Crystal & Space group & Case & Method & Remark & Result & experiment \\
\hline
PbSb2O6 & P-31m & +1% biaxial strain in the (0001) plane & HSE06@PBE & - & calculated minimum vertical band gap 3.336 eV & - \\
Al1 C1 O1 Sc1 & P-3m1 & - & DFT (r2SCAN) & - & formation energy -1.9 eV/atom & - \\
Al3 Pt1 Sr1 & I4mm & - & r2SCAN+rVV10 & - & upper edge of the occupied d band -2.23 eV & - \\
α-cristobalite SiO$_{2}$ & P4$_{1}$2$_{1}$2 & - & PET-OMAD-S (machine-learned potential) & - & V/N 15 Å³ per atom & volume 14.27 Å³/atom (diffraction) \\
Ga2 K1 & Imma & - & DFT (r2SCAN) & - & net spin moment 0.0 μB per atom & - \\
In3 Li1 Ti2 & P4/mmm & - & PBEsol with the coupling to phonons & - & electronic heat capacity coefficient γ$_{el}$ 10.43 mJ/(mol K²) & - \\
As1 Nb1 P1 Ta1 & Cm & - & LAK & - & calculated VBM–CBM gap 0.0 eV & - \\
Ca3 Ir1 Ni1 O7 & I4mm & - & DFT (r2SCAN) & - & largest atomic spin magnetic moment 0.990 μ_B & - \\
CsRh2P2 & I4/mmm & - & DFT (r2SCAN) & - & width of the hyperbolic energy window 0.31 eV; chroma C* 9; lightness L* 65; CIE a* -3; CIE 1976 colour parameter b* -9; minimum plasma frequency over polarization directions 1.12 eV & - \\
Ba1 Cd1 I4 & P4/nbm & - & HSE06+D3 & - & calculated VBM–CBM gap 3.6 eV & - \\
Be4 I6 O1 & R3 & - & r2SCAN+rVV10 & - & mass per unit volume 4.04 g cm⁻³; ΔE vs. competing phases 139 meV/atom; E$_{coh}$ 3.41 eV/atom & - \\
As1 Br1 K6 O1 & F-43m & - & hybrid DFT (HSE06) & - & calculated VBM–CBM gap 0.4 eV & - \\
half-Heusler TiPtGe & - & at 12 GPa & DFT (LDA) & - & V/N 16 Å³ per atom & - \\
KBa2Ag6 & P6/mmm & - & DFT (r2SCAN) & - & mass per unit volume 5.97 g cm⁻³; ΔE vs. competing phases 37 meV/atom; E$_{coh}$ 2.63 eV/atom; DOS(E$_{F}$) 0.28 per eV per atom & - \\
Cl1 I1 Li2 & P4/mmm & - & DFT (r2SCAN) & - & mass per unit volume 3.288 g cm⁻³; average distance d$_{avg}$ from Cl to the 6 nearest atoms 2.813 angstrom; average distance d$_{avg}$ from I to the 6 nearest atoms 2.813 angstrom & - \\
Br2 Hf1 S1 & Immm & - & r2SCAN+rVV10 & or more & m$_{h}$* along the heaviest direction 50 m0 & - \\
Co1 Cs1 O2 & P2$_{1}$ & - & r2SCAN+U & - & net spin moment 0.0 μB per atom & - \\
Y1 Zn3 & Pnma & - & DFT-PBE & - & formation energy -0.4 eV/atom & formation enthalpy -160 kJ/mol, or -0.41 eV per atom (extrapolated from higher temperatures, at 298 K, from the vapour pressure of zinc) \\
Cu1 Mg5 Sn3 & P3m1 & - & DFT (r2SCAN) & - & V/N 24 Å³ per atom & - \\
Ba4 P3 Pd4 & R3 & - & DFT (r2SCAN) & - & formation energy -0.9 eV/atom & - \\
Au1 Cs2 Sn1 & I-42m & no spin & DFT (r2SCAN) & - & V/N 52 Å³ per atom & - \\
Hf2 O6 Pb1 Sr1 & Imm2 & - & DFT (r2SCAN) & - & CBM effective mass 0.52 m0 & - \\
InAlN2 & P3m1 & - & PET-OMat-S (machine-learned potential) & - & average lattice thermal conductivity at 300 K 77.92 W/m-K; κ$_{L}$ (⊥ c, 300 K) 84.31 W/m-K; phonon thermal conductivity along the c-axis at 300 K 65.15 W/m-K; average lattice thermal conductivity of the isotopically pure crystal at 300 K 78.88 W/m-K & - \\
C1 Pa1 Ru3 & Pm-3m & - & DFT (r2SCAN) & - & mass per unit volume 12.65 g cm⁻³; ΔE vs. competing phases 112 meV/atom; E$_{coh}$ 6.91 eV/atom; DOS(E$_{F}$) 0.55 per eV per atom & - \\
Li3 Sb1 & Fm-3m & +5.4% shear strain between [001] and [110] & PBEsol+D3(BJ) & - & directional harmonic mean hole mass ⟨1/m$_{h}$*⟩⁻¹ 0.276 m0; total energy per atom referenced to zero strain 8.762 meV/atom; shear stress component 3.255 GPa & - \\
AgCrGeS4 & P2/m & transition: Néel & r2SCAN fit to orders & - & MFA antiferromagnetic transition temperature T_N by energy-mapping analysis 146 K; Weiss temperature θ from a fit to spin-configuration energies -129 K; magnon bandwidth W from a fit to the energies of magnetic configurations 27 meV; magnon velocity from energy mapping 21.7 km/s & - \\
Rb2GeCl6 & Fm-3m & - & vdW-DF-cx & - & net spin moment 0.0 μB per atom & - \\
Zn-based ZIF with F at ring position 2 and N at ring positions 4 and 5 & - & - & PBE-D3 & - & bulk modulus B (isotropic strain) 9.96 GPa; ε$_{static}$ 1.97; volumetric mass density 0.933 g cm⁻³ & - \\
ScAlGaN3 & P3m1 & - & PET-OMAD-S (machine-learned potential) & - & elastic stiffness coefficient c$_{44}$ 120.9 GPa; Voigt-Reuss-Hill Poisson ratio ν$_{VRH}$ 0.240; longitudinal wave velocity of the polycrystalline aggregate 8.850 km/s; polycrystalline transverse sound velocity 5.173 km/s; Debye temperature Θ$_{D}$ from the average sound velocity 802.7 K & - \\
As2 Ba1 In1 Li1 & P3m1 & - & hybrid DFT (HSE06) & - & calculated minimum direct band gap 0.17 eV; mass per unit volume 5.06 g cm⁻³; ΔE vs. competing phases 27 meV/atom & - \\
B1 Be1 Ca1 & P-6m2 & - & DFT-PBE & - & net spin moment 0.0 μB per atom & - \\
B2 Co3 Mn3 & Amm2 & - & DFT (r2SCAN) & - & mass per unit volume 7.46 g cm⁻³; E$_{coh}$ 4.81 eV/atom; DOS(E$_{F}$) 0.36 per eV per atom & - \\